formula  space group  theory  remark  result  lab value
MgSn3Se4  R-3m  r2SCAN+rVV10  -  interband part of Im ε(ω) at a photon energy of 3 eV 22; interband part of Im ε(ω) at a photon energy of 5 eV 5.8  -
NpAc₃Rb₃S₈  #166  r2SCAN+rVV10  -  average QTAIM charge of Rb 0.82 e; average QTAIM charge of Ac 2.07 e; average QTAIM charge of Np 2.07 e; average QTAIM charge of S -1.34 e  -
In₂Pd₂Y₃  #65  r2SCAN  -  maximum ρλ over the transport axes 30.1 ×10⁻¹⁶ Ω m²; degree of spin polarization of the current -9 %  -
Nb2Rh2GaSb  I-42d  r2SCAN  -  hull distance 3 meV atom⁻¹; cohesive energy 5.47 eV atom⁻¹; volumetric mass density 8.68 g/cc; SOC-corrected formation energy -0.614 eV atom⁻¹  -
CdKGeO₃F  #187  r2SCAN  doubtful  hole effective mass mh* harmonically averaged over directions 3.280 m_0  -
PbSn₂Ta₉  #12  r2SCAN  -  minimum optical phonon frequency ω_min at the Γ point (imaginary modes negative) 15.57 1/cm  -
Mg₅BaSi₃  #63  r2SCAN  -  avg. on-site spring constant k of Ba 41 N/m; avg. on-site spring constant k of Mg 78 N/m; avg. on-site spring constant k of Si 92 N/m  -
copper aluminate  #1  r2SCAN+U  -  volume 9 A^3/atom  CuAl2O4 (Fd-3m): volume = 9.40 Å³/atom (diffraction)